{"compound": "Na2CuFeO4", "space_group": "P2/m", "method": "DFT-HSE06", "computed Eg (direct) [eV]": 1.88}
{"compound": "K2IrCl6", "space_group": "Fm-3m", "method": "DFT-HSE06", "computed Eg (direct) [eV]": 1.38}
{"compound": "Na2UO4", "space_group": "Pbca", "method": "DFT-HSE06", "computed Eg (direct) [eV]": 4.08, "computed electronic band gap Eg with SOC included [eV]": 3.48, "computed Eg^dir (with SOC) [eV]": 3.48}
{"compound": "K3IrF8", "space_group": "I4/mmm", "method": "DFT-r2SCAN", "computed Eg (direct) [eV]": 2.97, "computed electronic band gap Eg with SOC included [eV]": 2.95}
{"compound": "BiGaTeO6", "space_group": "P312", "experimental value": "band gap = 3.49 eV (298 K, UV-vis diffuse reflectance)", "method": "GW (G₀W₀@r2SCAN)", "computed Eg (direct) [eV]": 4.35, "renormalisation factor Z at the valence-band maximum": 0.78, "quasiparticle weight at the conduction band minimum": 0.82, "computed electronic band gap Eg with SOC included [eV]": 3.66, "computed Eg^dir (with SOC) [eV]": 3.68}
{"compound": "MoSeS", "space_group": "P-3m1", "experimental value": "MoSeS (P3m1): band gap = 1.96 eV (film, 1 layer, 13 K, scanning tunnelling spectroscopy)", "method": "DFT-HSE06", "computed Eg (direct) [eV]": 2.00, "computed electronic band gap Eg with SOC included [eV]": 1.29}
{"compound": "LaEr3S6", "space_group": "P21/m", "method": "DFT-HSE06", "remark": "4f levels left out", "computed Eg (direct) [eV]": 1.81}
{"compound": "Tl2CdU2Se6", "space_group": "C2/m", "method": "DFT-HSE06", "computed Eg (direct) [eV]": 2.08}
{"compound": "Cu3ScSe3", "space_group": "R-3", "experimental value": "Cu3ScSe3 (trigonal, Cu2Gd2/3Se2 type): density = 6.34 g/cm³ (X-ray)", "method": "DFT-HSE06", "computed Eg (direct) [eV]": 1.91, "density [g cm⁻³]": 5.95, "E_hull (compound itself excluded from the hull) [meV atom⁻¹]": -10}
{"compound": "P2S3", "space_group": "P21", "method": "DFT-HSE06", "computed Eg (direct) [eV]": 2.94}
{"compound": "C2H12F6N2Si", "space_group": "C2/c", "method": "DFT-HSE06", "computed Eg (direct) [eV]": 9.22, "computed electronic band gap Eg with SOC included [eV]": 9.14}
{"compound": "SiO2", "space_group": "I-42d", "experimental value": "SiO2 (P42/mnm): optical gap = 8.75 eV (single crystal, 290 K, optical absorption threshold)", "method": "DFT-HSE06", "computed Eg (direct) [eV]": 7.47}